Simulation summary

C2H4N2O2 (space group P21/c)
functional: MS1
remark: doubtful: it includes the strain energy of another functional's geometry
energy of formation: -0.4 eV/atom
experiment: formation enthalpy = -331 kJ/mol (from enthalpy of combustion)